Simulation summary

Q: What does r²SCAN+rVV10 give for Ni5TaPoSe in #65?
A: The formation energy is -0.26 eV/atom.

Task: estimate the r²SCAN's bands fitted to HSE06's (with spin-orbit coupling) result for 1T-SnSe2 (temperature: 300, bands: hse06, carriers: electrons, doping: 19).
Answer: band gap of the bands used, in HSE06 with spin-orbit coupling 1.07 eV

Q: What does HSE06 hybrid DFT give for Al3Ni2CoZr2Hf in #38 (+2% biaxial (001) strain at constant perpendicular cell length)?
A: The density of states within about 0.2 eV of the Fermi level is 0.479 states/eV per atom, the energy relative to the unstrained cell is 12.27 meV/atom and the mean in-plane stress, positive in tension is 6.086 GPa.

Q: What does r2SCAN meta-GGA give for SnTaHf in #139?
A: The electrons per atom (filled shells, Hf 5d) is 3.1, the band centre from the Fermi level (filled shells, Hf 5d) is -1.96 eV, the electrons per atom (filled shells, Ta 5d) is 4.1, the band centre from the Fermi level (filled shells, Ta 5d) is -1.92 eV, the electrons per atom (filled shells, Sn 5s) is 1.2 and the band centre from the Fermi level (filled shells, Sn 5s) is -8.34 eV.

Q: What does r²SCAN+U give for Cu and Fe on each other's sites in Cu3MgFe2O8 in R-3m (charge: 0)?
A: The energy to exchange two nearby atoms is 0.14 eV.

Task: estimate the r²SCAN+rVV10 result for FrNa2SbS4 in I-42m.
Answer: energy above hull 12 meV/atom, density 3.59 g/cm³ and formation energy with spin-orbit coupling -0.976 eV/atom

Q: What does HSE06 hybrid DFT give for TaIrGe in F-43m (+0.8% biaxial strain in the (110) plane)?
A: The theoretical band gap is 1.61 eV.
In experiments on unstrained TaIrGe (cubic half-Heusler (LiAlSi-type), F-43m), the band gap is 1.64 eV (ceramic, 300 K, UV-vis diffuse reflectance).

Q: What does r2SCAN meta-GGA give for NiCoCaB2 in #119?
A: The formation energy is -0.33 eV/atom.

Task: estimate the r2SCAN meta-GGA result for La2LuSi2 in P4/mbm.
Answer: interband ε2 (0.5 eV) 27, interband ε2 (0.75 eV) 22, interband ε2 (1 eV) 17, interband ε2 (1.25 eV) 26, interband ε2 (1.5 eV) 31 and interband ε2 (2 eV) 17

Q: What does r2SCAN meta-GGA give for Ag2Mg3La2 in #12?
A: The magnetisation is 0.024 T and the spin polarisation at Fermi level is 15 %.

Task: estimate the HSE06 hybrid DFT result for ZrBiAgS4 in #74.
Answer: electronic permittivity 8.37, refractive index 2.89, birefringence 0.134, reflectance below the gap 0.236 and electronic polarisability 28.9 Å³ per formula unit

Q: What does r²SCANh give for Sn4In7Zn4MoP15Cl in #1?
A: The theoretical least direct gap is 1.37 eV, the density is 4.64 g/cm³ and the energy above competing phases is 125 meV/atom.